Computed values

Task: estimate the r²SCAN result for La4 O27 Ta4 W5 (P3̄c1).
Answer: energy of formation -2.89 eV per atom

Task: estimate the r²SCAN result for I1 O6 Rb2 Y1 (R3̄m).
Answer: energy of formation -1.81 eV per atom

Task: estimate the PET-MAD-S 1.6 (machine-learned potential) result for Al2 As1 Ga2 Sb3 (Pmm2).
Answer: energy of formation -0.30 eV per atom

Q: What does r2SCAN+rVV10 give for Ag2 P1 Se4 Te1 (P1)?
A: The energy of formation is -0.02 eV per atom.

Task: estimate the HSE result for Mn1 Sb1 Ti1 (P4/nmm).
Answer: energy of formation 0.16 eV per atom

Q: What does GGA-PBEsol give for Au3 Pd1 (Pmm2)?
A: The energy of formation is -0.05 eV per atom.
As measured, Au3 Pd1 (alloy, Fm-3m) has a formation enthalpy of -32 kJ/mol (298 K, direct reaction calorimetry).

Q: What does r2SCAN+rVV10 give for Fe1 Se3 Ta1 (P2₁/m)?
A: The energy of formation is -0.70 eV per atom.

Task: estimate the r2SCAN+U result for Co1 Hg1 O8 Pu2 (Cmmm).
Answer: energy of formation -2.11 eV per atom

Q: What does r2SCAN+U give for Ca1 Li1 O5 Pu1 (C2/c)?
A: The energy of formation is -2.62 eV per atom.

Task: estimate the r2SCAN+rVV10 result for C₂H₉B₃Cl₂N₄ (P1̄).
Answer: energy of formation -0.64 eV per atom

Q: What does revPBE+D3 give for B11 Li6 O22 Rb5 (C2)?
A: The energy of formation is -2.31 eV per atom.

Q: What does r2SCAN+rVV10 give for CoZrSe (P4/nmm)?
A: The energy of formation is -0.70 eV per atom.

Q: What does RPA give for Co2 Si1 (Pnma) (r²SCAN-relaxed geometry) (remark: from ferromagnetic hcp Co)?
A: The energy of formation is -0.29 eV per atom.
Measurements on it find a formation enthalpy of -115 kJ/mol (298 K).

Q: What does r2SCAN+rVV10 give for alpha-LaS₂ (P2₁/c)?
A: The energy of formation is -2.18 eV per atom.
In the lab, LaS2 (phase not stated) shows a formation enthalpy of -656 kJ/mol, or -2.27 eV/atom (298 K).

Task: estimate the r²SCAN result for Pt1 Se2 Zr6 (P6̄2m).
Answer: energy of formation -0.93 eV per atom

Q: What does r²SCAN give for Ba3O2(O2) (C2/m)?
A: The energy of formation is -2.46 eV per atom.

Task: estimate the MACE-MPA-0+D3(BJ) (machine-learned potential) result for TaS2IBr (P-1).
Answer: energy of formation -0.93 eV per atom

Task: estimate the r²SCAN result for a random alloy of ZnSn0.75Si0.25P2 (I-42d).
Answer: energy of formation -0.29 eV per atom

Task: estimate the r2SCAN+rVV10 result for C₁₂H₁₀F₁₃IN₂S (P1̄).
Answer: energy of formation -0.83 eV per atom

Task: estimate the r²SCAN result for Cu6SnGe (Pmm2).
Answer: energy of formation 0.04 eV per atom

Q: What does r2SCAN+rVV10 give for As2 Fe1 O1 (Pmc2₁) (remark: doubtful: it includes the strain energy of another functional's geometry)?
A: The energy of formation is -0.44 eV per atom.

Task: estimate the r2SCAN+U result for MgCdMnCl6 (P42nm).
Answer: energy of formation -1.69 eV per atom

Task: estimate the r²SCAN result for Fe1 Si2 Zr2 (C2/m).
Answer: energy of formation -0.80 eV per atom

Q: What does r2SCAN+rVV10 give for HoSe2 (P4/nmm)?
A: The energy of formation is -1.82 eV per atom.

Q: What does AM05 give for zinc-blende HgSe?
A: The energy of formation is -0.24 eV per atom.
When HgSe (F-43m) is measured, the formation enthalpy is -59 kJ/mol (cubic).

Q: What does r²SCAN give for Al1 In1 P2 (P4̄m2)?
A: The energy of formation is -0.55 eV per atom.

Task: estimate the r²SCAN result for Ag2 Ca1 S2 (P3̄m1).
Answer: energy of formation -1.05 eV per atom

Task: estimate the r²SCAN result for Ca2PdIrIn (Pmmn) (2 + 2 superlattice).
Answer: energy of formation -0.66 eV per atom

Q: What does r2SCAN+D3(BJ) give for Cu7 Pd3 (C2/m)?
A: The energy of formation is -0.10 eV per atom.

Task: estimate the r2SCAN+rVV10 result for N1 Sn1 Sr2 (Cmcm).
Answer: energy of formation -0.74 eV per atom

Q: What does r2SCAN+rVV10 give for Bi1 Sc3 Te2 (P3̄m1)?
A: The energy of formation is -1.15 eV per atom.

Task: estimate the r2SCAN+rVV10 result for As2 Se2 Te1 (C2/m).
Answer: energy of formation -0.09 eV per atom